rock-salt ZrN: theory against experiment

C11. Calculations give 578 GPa with PBE+D3, 499 GPa with RPBE, 563.5 GPa with vdW-DF3-opt2, 446 GPa with vdW-DF2, 589.3 GPa with DFT (PBEsol), 561 GPa with rev-vdW-DF2, 482.7 GPa with MACE-MPA-0 (machine-learned potential), 559.5 GPa with DFT (r2SCAN), 438.2 GPa with BEEF-vdW, 587 GPa with PBE0, 533.4 GPa with DFT (PBE), 623.2 GPa with DFT-LDA, 577 GPa with hybrid DFT (HSE06) and 592 GPa with r2SCAN0. Experiment gives 471 GPa (295 K, neutron scattering).

Superconducting temperature. Calculations give 8.9 K with anisotropic Eliashberg theory in PBEsol, 15 K with r2SCAN, by McMillan's formula, 13.6 K with isotropic Eliashberg theory in r2SCAN, 14.3 K with anisotropic Eliashberg theory in r2SCAN, 15 K with r2SCAN, by Allen and Dynes formula, 8.4 K with isotropic Eliashberg theory in PBEsol and 14 K with DFT (r2SCAN). Measurements give 10.7 K (NaCl structure, approximate).

Cohesive energy. Calculations give 7.47 eV/atom with DFT (PBE), 7.41 eV/atom with r2SCAN+rVV10, 7.18 eV/atom with DFT (r2SCAN), 7.2 eV/atom with RPA, on the r2SCAN structure, 7.18 eV/atom with the RPA on formation and cohesion (on PBE's orbitals) and 7.2 eV/atom with the RPA on formation and cohesion (on r2SCAN's orbitals). Experiment gives 7.48 eV per atom (NaCl type) and 7.52 eV per atom (NaCl type).

Melting point. Calculations give 3789 K with PET-MAD corrected by r2SCAN, by thermodynamic integration. In the lab it is 2952 °C, or 3225 K, 2980 °C, or 3253 K (approximate) and 2982 °C, or 3255 K (fcc).

Entropy at 300 K. Calculations give 38.16 J/(K mol ZrN) with PET-OMAD-S (machine-learned potential), 37.36 J/(K mol ZrN) with DFT (PBEsol) and 36.92 J/(K mol ZrN) with DFT-LDA. Measurements give 9.29 cal/(mol K) (standard entropy, 298 K, S298 - S0, without zero-point entropy), 9.23 cal/(mol K) (standard entropy, 298 K), 38.874 J/(mol K) (standard entropy, 298 K) and 38.86 J/(mol K) (standard entropy, 298 K).

Shear modulus. Calculations give 165 GPa with PBE0, 162 GPa with r2SCANh, 120.9 GPa with SevenNet-l3i5 (machine-learned potential), 127.1 GPa with MACE-MPA-0 (machine-learned potential), 162.8 GPa with AM05, 164 GPa with hybrid DFT (HSE06), 172 GPa with HSEsol, 155.7 GPa with SCAN, 161 GPa with DFT (PBEsol), 158 GPa with OFR2, 159 GPa with r2SCAN+rVV10, 167.5 GPa with DFT-LDA, 149.8 GPa with DFT (PBE) and 168 GPa with r2SCAN0. In the lab it is 160 GPa, 157 GPa (cubic rocksalt) and 153 GPa (rock salt, average shear modulus).